Calculated properties

Within r2SCAN, a neutral titanium vacancy defect in TiY4Si2O9F6 (Cmcm, #63) (Ti-rich chemical potentials) is found to have a defect formation energy of 15.31 eV.

thallium bismuth disulfide (TlBiS2) (R-3m, #166) was studied in r2SCAN, where its volume equals 27.3 Å³/atom. As measured, TlBiS2 (R-3m) has a volume of 26.59 Å³/atom (295 K, diffraction).

Within PBEsol, a (11-20) film of SrPdSb (about 9 Å thick (on the ordered crystal's own axes), with P for the outermost Sb) is found to have a density of states within about 0.2 eV of the Fermi level of 0.785 states/eV per atom.

Within r²SCAN with HSE06 band edges, Br on Se's site in Ta2Pd3Se8 (Pbam) (site 4h at 0.07 0.38 0.5) is found to have a transition level above valence band (+1/0) of 0.84 eV and a transition level below conduction band (+1/0) of 0.40 eV.

Ni2Y (P6/mmm, #191) was studied in r2SCAN, where its permittivity at 633 nm (ε1) equals 2.7 and its permittivity at 633 nm (ε2) equals 28.

Within r²SCAN shifted to the HSE06 gap with spin–orbit coupling, KIF2 (R-3m) is found to have an onset of direct absorption at 1 per μm of 5.78 eV, a calculated onset above band gap of 2.99 eV, an onset of direct absorption at 10 per μm of 6.45 eV, a direct absorption at 589 nm of 0.00 per μm and an efficiency of an ideal solar cell 0.5 μm thick by direct absorption of 0.3 %.

Within DD-RSH-CAM, a selenium vacancy defect in AlBa2SbSe5 (Cmc21, #36) (site 4a: 0 0.29 0.01) (remark: further charges may be stable) is found to have a transition level above valence band (+2/0) of 1.42 eV and a transition level below conduction band (+2/0) of 0.74 eV.

Mg3La2Ca (P4/mmm, #123) was studied in r2SCAN, where its states at the Fermi level equals 0.76 per eV per atom.

Rb2CdSbH (P21/m) was studied in r²SCAN+rVV10, where its electron density of states mass equals 0.51 m_e, its effective density of conduction states at 300 K equals 9.2e+18 per cm³, its distance to the next conduction band equals 0.22 eV, its hole mass equals 2.1 m_e, its hole density of states mass equals 6.3 m_e and its effective density of valence states at 300 K equals 3.9e+20 per cm³.

Within PBEsol+DMFT, Ni5Co2W5 (C2/m, #12) is found to have a largest lasting moment of a d shell in the paramagnet of 0.227 μB, a largest instantaneous moment of a d shell of 1.469 μB and a mass enhancement of the quasiparticles of 1.283.

ScTa3O9 (Pmc21) was studied in derived from HSE06, and from the study of self-trapping (r²SCAN, with the carrier's self-interaction removed), with any spin-orbit correction, where its calculated band gap, with any spin-orbit shift, less the depth of the self-trapped hole's level equals 3.01 eV.

Ni2Bi2S5 (P-1, #2) was studied in r²SCAN+rVV10, where its calculated least direct gap equals 0.28 eV.

Within r2SCAN, K2Nd(NO3)5·2H2O (Fdd2) is found to have an electron mass (along a) of 9.9 m_e and an electron mass (along c) of 30 m_e.

InNa (Fd-3m, #227) was studied in HSE06 with spin–orbit coupling, where its undoped conductivity over relaxation time (300 K) equals 170 ×10¹⁸ per Ω m s, its undoped conductivity over relaxation time (600 K) equals 180 ×10¹⁸ per Ω m s and its undoped conductivity over relaxation time (900 K) equals 180 ×10¹⁸ per Ω m s.

Al2Ag2STe3 (P1, #1) was studied in PBEsol0, where its calculated band gap equals 2.72 eV.

Within AM05, CdB2Te4 (I422, #97) is found to have a density of states within about 0.2 eV of the Fermi level of 0.133 states/eV per atom.